r2SCAN+rVV10 with HSE06 band edges run on Rb₂S₂ in P6̄2m, missing S atom (V_S), lattice site 2e (0, 0, 0.32), growth environment where the defect forms most readily finished: formation energy with Fermi level in mid gap = 0.13 eV
PET-OMAD-S (machine-learned potential) run on NaLi3H4Se4 in P2 finished: elastic Debye temperature = 165.2 K
r²SCAN run on TmCuW₂O₈ in P2/c finished: rms displacement along one axis at 298 K (Tm) = 0.085 Å, rms displacement along one axis at 298 K (Cu) = 0.122 Å, rms displacement along one axis at 298 K (W) = 0.072 Å, rms displacement along one axis at 298 K (O) = 0.095 Å
LDA run on YTaN₂O in P4mm, at p = 10 GPa finished: calculated band gap = 0.69 eV; vs observed: YTaN2O (alloy, Pnma) at ambient pressure: band gap 2.1 eV (diffuse reflectance)
r²SCAN run on cubic Cu₃N, (210) surface, terminated by Cu over Cu₂N, from the bulk band edges finished: surface electron affinity = 4.60 eV
HSE06 run on CaRhSi3 in I4mm, on the lattice of CaRhGe3 finished: density of states within about 0.2 eV of the Fermi level = 0.317 states/eV per atom
r²SCAN run on BaGa₄O₇ in P6₃/m finished: mean linear thermal expansion (1000 K) = 8.1 ppm/K, mean linear thermal expansion (1300 K) = 8.2 ppm/K
r2SCAN+SOC run on Ag₂HgSiSe₂S₂ in Fmm2, n-type conduction (remark: The undoped crystal's own electrons and holes change the coefficient by 10 μV/K or more up to 10¹⁸ per cm³ at 600 K and up to 10¹⁹ at 900 K, and the second set's often at heavier doping and lower temperature too. Those values hang on the gap, and on giving electrons and holes the same relaxation time. r2SCAN usually makes a gap too narrow. HSE06 gives these bands a gap of 1.08 eV) finished: Seebeck coefficient at 600 K (doping 1e+18 per cm³) = -320 μV/K, Seebeck coefficient at 600 K (doping 1e+19 per cm³) = -164 μV/K, Seebeck coefficient at 600 K (doping 1e+20 per cm³) = -69 μV/K
r²SCAN run on Hf₂AuP in R3̄m finished: plasma frequency = 3.33 eV, rms Fermi velocity = 4.77 ×10⁵ m/s, resistivity times mean free path = 21.9 ×10⁻¹⁶ Ω m², lowest plasma frequency = 2.91 eV, highest plasma frequency = 3.52 eV, resistivity times mean free path along best axis = 19.9 ×10⁻¹⁶ Ω m²
r²SCAN run on Hf₃Zr₂Mn in Cmmm finished: absorption of a small sphere in water (400 to 700 nm) = 12 μm²/μm³, absorption of a small sphere in water (700 to 1350 nm) = 4.5 μm²/μm³
r2SCAN+SOC run on AgScTe₂ in P3̄m1, n-type conduction (remark: The undoped crystal's own electrons and holes change the coefficient by 10 μV/K or more up to 10¹⁸ per cm³ at 300 K, up to 10²⁰ at 600 K and up to 10²⁰ at 900 K, and the second set's often at heavier doping and lower temperature too. Those values, of which some even have their sign reversed, hang on the gap, and on giving electrons and holes the same relaxation time. r2SCAN usually makes a gap too narrow. HSE06 gives these bands a gap of 0.52 eV) finished: highest power factor over relaxation time (with a coefficient of at least 100 microvolt per K, 300 K) = 13 ×10¹⁰ W/(m K² s)
r2SCAN shifted to the HSE06 gap run on TiNiSi in F-43m finished: refractive index at long wavelengths = 4.30, electronic permittivity = 18.5, refractive index at 589 nm = 6.09, onset of direct absorption at 1 per μm = 1.81 eV, calculated onset above band gap = 0.78 eV, onset of direct absorption at 10 per μm = 1.92 eV
r2SCAN+rVV10 run on spinel AgIn₅S₈ finished: formation energy = -0.73 eV per atom
r²SCAN run on ScGaAl₂N₄ in P3m1, at p = 6 GPa finished: lattice constant a = 3.185 Å, lattice constant c = 10.29 Å, density = 4.127 g/cm³, mean distance to the nearest neighbour = 1.912 Å, shortest distance from N to its first shell of neighbours = 1.877 Å, longest distance from N to its first shell of neighbours = 2.135 Å
r²SCAN run on ordered Hf₀.₂Zr₀.₈ in Imma finished: nearest neighbours (Zr–Zr) = 2.84 Å, nearest neighbours (Hf–Zr) = 3.08 Å
r²SCAN run on Co₂TiIn in P4/mmm finished: field gradient Vzz (Co) = -2.49 ×10²¹ V/m², field gradient's asymmetry (Co) = 0.00, quadrupole coupling size (Co) = 25.3 MHz, highest NQR line (Co) = 5.42 MHz, field gradient Vzz (Ti) = 2.54 ×10²¹ V/m², field gradient's asymmetry (Ti) = 0.00